DFT results

| formula | space group | system | functional | remark | result | lab value |
|---|---|---|---|---|---|---|
| GaMnRh2 | #225 | - | LAK | - | net moment 1.12 μB per atom | - |
| amorphous In38Hf29Zn23Sn10 oxide | - | - | r2SCAN with HSE06's shift | a learned potential made the glass | refractive index at 633 nm 2.056 | - |
| CaC2-type GdC2 | - | - | DFT (r2SCAN) | - | permittivity at 633 nm (ε1) -5.1; permittivity at 633 nm (ε2) 3.9 | - |
| CaAs2S4 | #1 | - | r2SCAN and r2SCAN+rVV10 | signs depend on the cell's orientation | Pockels coefficient (r11) 22.5 pm/V; Pockels coefficient (r33) -13.8 pm/V; Pockels coefficient (r13) 8.85 pm/V; Pockels coefficient (r31) -7.96 pm/V; Pockels coefficient (r23) -5.88 pm/V; Pockels coefficient (r22) 5.28 pm/V | - |
| Au4Pd5Ni | #123 | - | DFT (r2SCAN) | - | net moment 0.00 μB per atom | - |
| wurtzite InP | #186 | Si incorporated on the P sublattice | r2SCAN+rVV10 with HSE06 band edges | - | transition level above valence band (0/-1) 0.09 eV; transition level below conduction band (0/-1) 1.39 eV | InP (F-43m): defect level above the valence band = 0.03 eV (for Si, acceptor) |
| BiSbTe | #62 | temp. 300 K | r2SCAN+rVV10 | - | median speed (heat carriers along the worst direction) 0.84 km/s; median lifetime (heat carriers along the worst direction) 26 ps | - |
| Rb3RhH6 | Fm-3m | - | DSH | - | theoretical smallest direct gap 6.331 eV | - |
| GaNbF6 | R-3 | - | DFT (r2SCAN) | - | nearest neighbours (Nb–F) 1.91 Å; nearest neighbours (Ga–F) 2.60 Å | - |
| ordered In0.25Ga0.75N | #8 | - | DFT (r2SCAN) | signs depend on the cell's orientation | second-harmonic coefficient (d32) 4.58 pm/V; second-harmonic coefficient (d11) 1.72 pm/V; second-harmonic coefficient (d12) -1.61 pm/V; second-harmonic coefficient (d31) 1.33 pm/V; second-harmonic coefficient (d33) -1.02 pm/V; second-harmonic coefficient (d13) -0.08 pm/V | - |
| AuPdMn | #8 | - | DFT (r2SCAN) | - | states at Fermi level with spin-orbit coupling 0.31 per eV per atom | - |
| Ga2AlN3 | Imm2 | - | DFT (r2SCAN) | - | lattice thermal conductivity in r2SCAN at 300 K in the best direction 149.77 W/(m K) | - |
| HfSe3 | #63 | - | r2SCAN+rVV10 | - | exfoliation energy 18.3 meV/Å²; exfoliation energy 46 meV/atom; exfoliation energy from a better stacking 20.9 meV/Å² | - |
| amorphous Ta0.4Si0.35Y0.25O1.287N0.526 | - | - | hybrid DFT (HSE06) | a learned potential made the glass | theoretical gap with tail states 3.665 eV | - |
| BaZnO2 | P4/nmm | - | r2SCAN0 | - | volume 14.9 Å³ per atom | BaZnO2 (P3121): volume = 17.00 Å³/atom (diffraction) |
| LaIn2Bi | P4/mmm | - | r2SCAN+rVV10 | - | electrons per atom (filled shells, La 5d) 2.4; band centre from the Fermi level (filled shells, La 5d) -2.50 eV; electrons per atom (filled shells, La 4f) 0.2; band centre from the Fermi level (filled shells, La 4f) -1.19 eV; electrons per atom (filled shells, In 5s) 1.3; band centre from the Fermi level (filled shells, In 5s) -5.06 eV | - |